B1 titanium carbide / optB88-vdW / isotropic shear modulus 182 GPa / isotropic Young's modulus 441 GPa / isotropic Poisson's ratio 0.211 / elastic constant C11 521 GPa / elastic constant C12 120 GPa / elastic constant C13 120 GPa; vs observed: shear modulus 188 GPa (isotropic average), Young's modulus 451 GPa (fcc), Poisson's ratio 0.19 (face centered cubic), C11 500 GPa (NaCl structure), C12 113 GPa
B32 LiIn / B3LYP / isotropic shear modulus 9.98 GPa / isotropic Young's modulus 27.1 GPa / isotropic Poisson's ratio 0.360 / elastic constant C11 34.9 GPa / elastic constant C12 31.0 GPa / elastic constant C13 31.0 GPa; vs observed: C11 55.89 GPa (single crystal, 293 K, ultrasonic), C12 41.69 GPa (single crystal, 293 K, ultrasonic)
NaMgF3 (Pnma) / vdW-DF3-opt2 / isotropic shear modulus 43.8 GPa / isotropic Young's modulus 110 GPa / isotropic Poisson's ratio 0.250 / elastic constant C11 141 GPa / elastic constant C12 42.0 GPa / elastic constant C13 51.2 GPa; vs observed: shear modulus 46.7 GPa (perovskite, 298 K, Voigt-Reuss-Hill average)
powellite (calcium molybdate) / vdW-DF-cx / isotropic shear modulus 38.1 GPa / isotropic Young's modulus 98.8 GPa / isotropic Poisson's ratio 0.298 / elastic constant C11 146 GPa / elastic constant C12 64.2 GPa / elastic constant C13 47.5 GPa; vs observed: shear modulus 40 GPa (tetragonal, single crystal, 298 K, Hill average of single-crystal constants, adiabatic, ultrasonic pulse), Young's modulus 103 GPa, Poisson's ratio 0.286 (tetragonal, single crystal, 298 K, Hill average of single-crystal constants, adiabatic, ultrasonic pulse), C11 144.7 GPa (tetragonal, single crystal, 298 K), C12 64.8 GPa (single crystal, 293 K), C13 44.6 GPa (single crystal)
orthorhombic MgCr2O4 (magnesium chromite) (Cmcm, No. 63) / DFT-PBEsol / isotropic shear modulus 103 GPa / isotropic Young's modulus 263 GPa / isotropic Poisson's ratio 0.281 / elastic constant C11 351 GPa / elastic constant C12 125 GPa / elastic constant C13 80.0 GPa
rock-salt AgBr (Fm-3m) / vdW-DF2 / isotropic shear modulus 8.71 GPa / isotropic Young's modulus 24.1 GPa / isotropic Poisson's ratio 0.384 / elastic constant C11 48.9 GPa / elastic constant C12 27.3 GPa / elastic constant C13 27.3 GPa; vs observed: shear modulus 8.89 GPa (rock salt, 298 K, Hill average of single-crystal constants, ultrasonic pulse), Young's modulus 24.7 GPa, Poisson's ratio 0.401 (treated as isotropic solid), C11 56.3 GPa (rock-salt, single crystal, 300 K), C12 32.8 GPa (rock salt, single crystal)
LiCaAlF6 (P-31c) / RPBE / isotropic shear modulus 32.4 GPa / isotropic Young's modulus 82.0 GPa / isotropic Poisson's ratio 0.264 / elastic constant C11 100 GPa / elastic constant C12 34.7 GPa / elastic constant C13 39.3 GPa; vs observed: Young's modulus 110 GPa (single crystal)
perovskite potassium zinc fluoride (Pm-3m, No. 221) / DFT (LDA) / isotropic shear modulus 41.0 GPa / isotropic Young's modulus 108 GPa / isotropic Poisson's ratio 0.313 / elastic constant C11 164 GPa / elastic constant C12 61.5 GPa / elastic constant C13 61.5 GPa; vs observed: shear modulus 39.2 GPa (Voigt average of measured elastic constants), Poisson's ratio 0.289 (cubic perovskite, 295 K, Hill average of measured single-crystal elastic constants, ultrasonic pulse), C11 134.5 GPa, C12 52.7 GPa
Ti2GeC MAX phase (P63/mmc, No. 194) / r2SCANh / isotropic shear modulus 118 GPa / isotropic Young's modulus 287 GPa / isotropic Poisson's ratio 0.222 / elastic constant C11 314 GPa / elastic constant C12 88.6 GPa / elastic constant C13 108 GPa
monazite-type lead chromate / optB86b-vdW / isotropic shear modulus 21.8 GPa / isotropic Young's modulus 57.2 GPa / isotropic Poisson's ratio 0.313 / elastic constant C11 111 GPa / elastic constant C12 23.5 GPa / elastic constant C13 32.2 GPa
Be4B (P4/nmm) / optB88-vdW / isotropic shear modulus 149 GPa / isotropic Young's modulus 329 GPa / isotropic Poisson's ratio 0.105 / elastic constant C11 370 GPa / elastic constant C12 -11.9 GPa / elastic constant C13 57.2 GPa; vs observed: shear modulus 135 GPa (ceramic, contains BeO and BeB2 impurities and some porosity), Poisson's ratio 0.094 (ceramic, 1.5% voids)
monoclinic KPb2Cl5 (potassium lead chloride) (P21/c, No. 14) / r2SCANh (remark: it relaxed far from the starting structure) / isotropic shear modulus 12.2 GPa / isotropic Young's modulus 31.5 GPa / isotropic Poisson's ratio 0.286 / elastic constant C11 44.7 GPa / elastic constant C12 17.7 GPa / elastic constant C13 20.4 GPa; vs observed: shear modulus 14.3 GPa (monoclinic, G66 component), Young's modulus 29.9 GPa (E1, approximate)
orthorhombic Rb2CuCl4 (rubidium tetrachlorocuprate) (Cmce, No. 64) / r2SCAN+D3 / isotropic shear modulus 8.92 GPa / isotropic Young's modulus 23.4 GPa / isotropic Poisson's ratio 0.309 / elastic constant C11 49.4 GPa / elastic constant C12 13.2 GPa / elastic constant C13 13.2 GPa
hcp Mg (P63/mmc) / vdW-DF-cx / isotropic shear modulus 18.1 GPa / isotropic Young's modulus 46.4 GPa / isotropic Poisson's ratio 0.280 / elastic constant C11 60.3 GPa / elastic constant C12 27.1 GPa / elastic constant C13 19.8 GPa; vs observed: shear modulus 17.3 GPa (single crystal, Hill average of measured single-crystal constants), Young's modulus 45 GPa (hcp, 298 K), Poisson's ratio 0.29 (polycrystal, 295 K), C11 59.4 GPa (single crystal, 298 K), C12 25.9 GPa (hcp, single crystal, 298 K, adiabatic), C13 21.7 GPa (hexagonal, single crystal, 293 K, ultrasonic)
PdCrO2 delafossite / vdW-DF2 / isotropic shear modulus 63.6 GPa / isotropic Young's modulus 167 GPa / isotropic Poisson's ratio 0.315 / elastic constant C11 218 GPa / elastic constant C12 84.2 GPa / elastic constant C13 103 GPa
Bi2Ge3O9 (P63/m) / LAK / isotropic shear modulus 36.1 GPa / isotropic Young's modulus 87.2 GPa / isotropic Poisson's ratio 0.208 / elastic constant C11 106 GPa / elastic constant C12 23.1 GPa / elastic constant C13 27.8 GPa
cubic zirconium tungstate (P213, No. 198) / r2SCANh / isotropic shear modulus 33.5 GPa / isotropic Young's modulus 90.5 GPa / isotropic Poisson's ratio 0.352 / elastic constant C11 159 GPa / elastic constant C12 73.6 GPa / elastic constant C13 73.6 GPa; vs observed: C11 128.4 GPa (alpha, cubic, 300 K, resonant ultrasound), C12 75.5 GPa (0 K, resonant ultrasound)
Pd (Fm-3m) / rev-vdW-DF2 / isotropic shear modulus 47.4 GPa / isotropic Young's modulus 131 GPa / isotropic Poisson's ratio 0.379 / elastic constant C11 215 GPa / elastic constant C12 163 GPa / elastic constant C13 163 GPa; vs observed: shear modulus 44.1 GPa (polycrystal, 293 K), Young's modulus 121 GPa, Poisson's ratio 0.394 (fcc), C11 227 GPa (cubic, single crystal, 298 K, adiabatic), C12 177.1 GPa (single crystal, 293 K, ultrasonic)
Ti3GeC2 (P63/mmc) / PBE+D3 / isotropic shear modulus 142 GPa / isotropic Young's modulus 341 GPa / isotropic Poisson's ratio 0.202 / elastic constant C11 379 GPa / elastic constant C12 97.1 GPa / elastic constant C13 103 GPa; vs observed: shear modulus 142 GPa, Young's modulus 347 GPa (polycrystal, 298 K, resonant ultrasound spectroscopy), Poisson's ratio 0.19 (300 K, ultrasonic pulse echo)
greenockite (cadmium sulfide) / HSE06+D3 / isotropic shear modulus 16.9 GPa / isotropic Young's modulus 46.8 GPa / isotropic Poisson's ratio 0.381 / elastic constant C11 89.6 GPa / elastic constant C12 57.4 GPa / elastic constant C13 49.1 GPa; vs observed: shear modulus 15 GPa, Young's modulus 42 GPa (hexagonal, polycrystal, 293 K), Poisson's ratio 0.38, C11 81.6 GPa (hexagonal, single crystal), C12 58.1 GPa (hexagonal, single crystal, constant electric field), C13 51 GPa
Tl2Cd2(SO4)3 (P213) / SCAN / isotropic shear modulus 20.4 GPa / isotropic Young's modulus 52.5 GPa / isotropic Poisson's ratio 0.289 / elastic constant C11 76.4 GPa / elastic constant C12 24.0 GPa / elastic constant C13 24.0 GPa; vs observed: C11 78 GPa (I (cubic), single crystal, Brillouin scattering), C12 30.6 GPa (I (cubic), single crystal, Brillouin scattering)
cubic PbF2 (lead fluoride) (Fm-3m, No. 225) / rVV10 / isotropic shear modulus 22.5 GPa / isotropic Young's modulus 61.3 GPa / isotropic Poisson's ratio 0.362 / elastic constant C11 107 GPa / elastic constant C12 57.2 GPa / elastic constant C13 57.2 GPa; vs observed: shear modulus 22.43 GPa (fluorite, 298 K, Hill average of single-crystal elastic constants, resonance), Young's modulus 60.6 GPa (β), Poisson's ratio 0.334 (fluorite, single crystal, 298 K, Hill average of single-crystal constants, resonance), C11 88.8 GPa (cubic, single crystal, 300 K), C12 47.2 GPa (cubic, single crystal, 300 K)
tetragonal Ca2MgSi2O7 (dicalcium magnesium disilicate) (P-421m, No. 113) / RPBE / isotropic shear modulus 26.7 GPa / isotropic Young's modulus 71.5 GPa / isotropic Poisson's ratio 0.341 / elastic constant C11 123 GPa / elastic constant C12 80.7 GPa / elastic constant C13 35.8 GPa; vs observed: C11 175 GPa (295 K, piezoelectric resonance), C13 66 GPa (295 K, piezoelectric resonance)
cubic CoPt3 (Pm-3m, No. 221) / revPBE+D3 / isotropic shear modulus 113 GPa / isotropic Young's modulus 297 GPa / isotropic Poisson's ratio 0.314 / elastic constant C11 374 GPa / elastic constant C12 211 GPa / elastic constant C13 211 GPa; vs observed: C11 297 GPa (L12 ordered (Cu3Au type), single crystal, 300 K, inelastic neutron scattering)